Computed values

BaScSe2 (R-3m) by r2SCAN+rVV10 => CIE L* 35, color coordinate a* 0.00, color parameter b* -19, chroma C* 19
kyawthuite (BiSbO4) (C2/c), point defect Sn_Bi by r2SCAN with HSE06 band edges => zero-phonon line (ZPL) for hole capture at q = -1 2.39 eV, reorganization energy for hole capture by the q = -1 defect 0.78 eV, average phonon energy for hole capture in charge state -1 51 meV, HR factor S, lower limit (h⁺ capture, charge state -1) 15.4, classical nonradiative hole-trapping barrier (defect charge -1 before capture) 0.83 eV, peak emission energy Eem for hole capture at charge -1 (if radiative) 1.61 eV
BeZnTe2 (Pmn21) by WC => electron effective mass 0.38 m_e
CsFe2PdCl8 (C2/m) by r2SCAN+U+rVV10 => V/N 28.2 Å^3/atom
KNiH9C2O10 (P-1) by r2SCAN+U => me* (2° from [1−10]) 7.4 m_e, me* (7° from [11−1]) 22 m_e, me* (2° from [101]) 40 m_e
vertical In2Se3-tet/TeO2 heterostructure of monolayers by HSE06 with r2SCAN's spin-orbit shift => calculated band gap of the bottom layer 3.67 eV, calculated band gap of the top layer 1.50 eV
Ca2W3O8 (Cm), calculated at 300 K by r2SCAN+U => phonon frequency at 50% of cumulative κ_lat (grain size 100 nm) 76 cm-1, phonon frequency at 90% of cumulative κ_lat (grain size 100 nm) 176 cm-1
Ta2O5 (Pmmn), calculated at 300 K by r2SCAN => median group velocity vg of the heat carriers in the direction of maximum thermal conductivity 4.6 km/s, median phonon lifetime (heat-carrying modes, κ_max direction) 2.2 ps
K2SiH2F4 (C2/m) by r2SCAN => E_f -2.37 eV/atom
Li4Ba3Sn8 (C2/m), CB electrons by r2SCAN+SOC (remark: The undoped crystal's own electrons and holes change the coefficient by 10 μV/K or more up to 10²⁰ per cm³ at 300 K, up to 10²¹ at 600 K and up to 10²¹ at 900 K, and the second set's often at heavier doping and lower temperature too. Those values hang on the overlap, and on giving electrons and holes the same relaxation time. r2SCAN can close a real gap. HSE06 gives these bands no gap) => 300 K Seebeck coefficient when doped to 1e+18 carriers per cubic centimeter -37 μV K⁻¹, 300 K Seebeck coefficient when doped to 1e+19 carriers per cubic centimeter -37 μV K⁻¹, 300 K Seebeck coefficient when doped to 1e+20 carriers per cubic centimeter -36 μV K⁻¹, 300 K Seebeck coefficient when doped to 1e+21 carriers per cubic centimeter -7 μV K⁻¹
KNbTe2 (P-6m2) by PET-OMat-S (machine-learned potential) => lowest zone-center optical phonon frequency (negative if imaginary) 88.21 cm-1, average lattice thermal conductivity at 300 K 4.469 W m⁻¹ K⁻¹, in-plane (⊥ c) lattice thermal conductivity at 300 K 5.249 W m⁻¹ K⁻¹, κph ∥ c at 300 K 2.911 W m⁻¹ K⁻¹, average κL at 300 K (isotopically pure) 4.542 W m⁻¹ K⁻¹
SrCa3Ag4 (Pmm2) by r2SCAN => ρλ along the worst axis 23.1 ×10⁻¹⁶ Ω m²
K2TlUSe4 (P2/m) by r2SCAN+rVV10 => V/N 31.0 Å^3/atom
Ba2Mg(BO3)2 (R-3m), calculated at 300 K by r2SCAN => lattice thermal conductivity 3.2 W m⁻¹ K⁻¹, lattice thermal conductivity without isotope scattering 3.2 W m⁻¹ K⁻¹, κL at 100 nm grain size 2.8 W m⁻¹ K⁻¹, lattice thermal diffusivity 1.4 mm²/s, volumetric heat capacity at constant volume 2.29 MJ/(m³ K), specific-heat-weighted anharmonic phonon linewidth in percent of frequency 2.8
Cs5TlF6 (C2/m) by r2SCAN => average net Bader charge per Cs atom 0.89 e, average net Bader charge per Tl atom 0.82 e, average net Bader charge per F atom -0.88 e
C6H4N2O (P21/c), 0.5 GPa by r2SCAN+D4 (remark: doubtful: the result may have an error that comes from the set-up or the analysis) => electron effective mass 8.17 m_e
Zr3Rh7Si4 (C2/m), (010) facet, outermost layer Zr3Rh7Si4, subsurface Zr3Rh7Si4 by r2SCAN => WF 4.36 eV
MgRh2Sn4 (R-3m) by r2SCAN => electronic DOS at the Fermi energy 0.42 per eV per atom
lawsonite (CaAl2Si2O7(OH)2·H2O) (Cmcm) by B3LYP => unit cell dimension a 5.878 Å, cell length b 8.902 Å, length of lattice vector c 13.208 Å; vs measured: a = 5.85, b = 8.79, c = 13.122 Å (295 K, diffraction, on the paper's own axes)
PdSnS3 (C2/m) by r2SCAN+rVV10 => hole effective mass at 13° from the c* axis 1.0 m_e, mh* (∥ b) 1.2 m_e, hole mass 13° off the a-axis 1.6 m_e
Pt6Cu5Sn (Cmmm) by r2SCAN => plasma frequency ωp 6.01 eV, rms band velocity at the Fermi level 7.26 ×10⁵ m/s, resistivity–mean free path product (ρλ) 10.4 ×10⁻¹⁶ Ω m², minimum unscreened plasma frequency 5.76 eV, largest principal value of ωp 6.28 eV, resistivity–mean free path product along the best axis 10.1 ×10⁻¹⁶ Ω m²
K2Ni2TeO6 (C2/m) by r2SCAN+U => E_f -1.53 eV/atom
TlYFeCl6 (C2) by r2SCAN+U+rVV10 shifted to the HSE06 gap => direct absorption onset at α = 1 μm⁻¹ 4.58 eV, calculated E_onset − Eg 0.81 eV, direct absorption onset at α = 10 μm⁻¹ 5.41 eV, direct-transition absorption coefficient α(589 nm) 0.00 per μm, theoretical maximum power conversion efficiency of a 0.5 μm thick solar cell from direct absorption 0.0 %
Mg4In4Ga (I4/mmm) by r2SCAN => E_f -0.07 eV/atom
Sr3Ag2Cd2P4 (P-3m1) by r2SCAN => lowest zone-center optical phonon frequency (negative if imaginary) 47.11 cm-1
K2BO2(OH) (Pnma) by HSE06 => calculated minimum vertical gap between the valence and conduction bands 5.30 eV, calculated energy gap including spin-orbit interaction 5.30 eV
Ir4HgGa3 (P4/mmm) by vdW-DF-cx => density of states within about 0.2 eV of the Fermi energy 0.414 states/eV per atom
Hf3WC4 (C2/m) by r2SCAN => density of states within about 0.4 eV of the Fermi energy 0.200 states/eV per atom
Zn3Sb2 (P-3m1) by OFR2 (remark: doubtful: it includes the strain energy of another functional's geometry) => E − E(C2/m) 57.84 meV per atom
Zn(N3)2 (C2) by r2SCANh => calculated energy gap 4.84 eV
Zr2Ni3Si (P63/mmc) by r2SCAN => ρλ along the worst axis 24.0 ×10⁻¹⁶ Ω m²
Sn2SeS (P21/m) by HSE06 => calculated energy gap 0.94 eV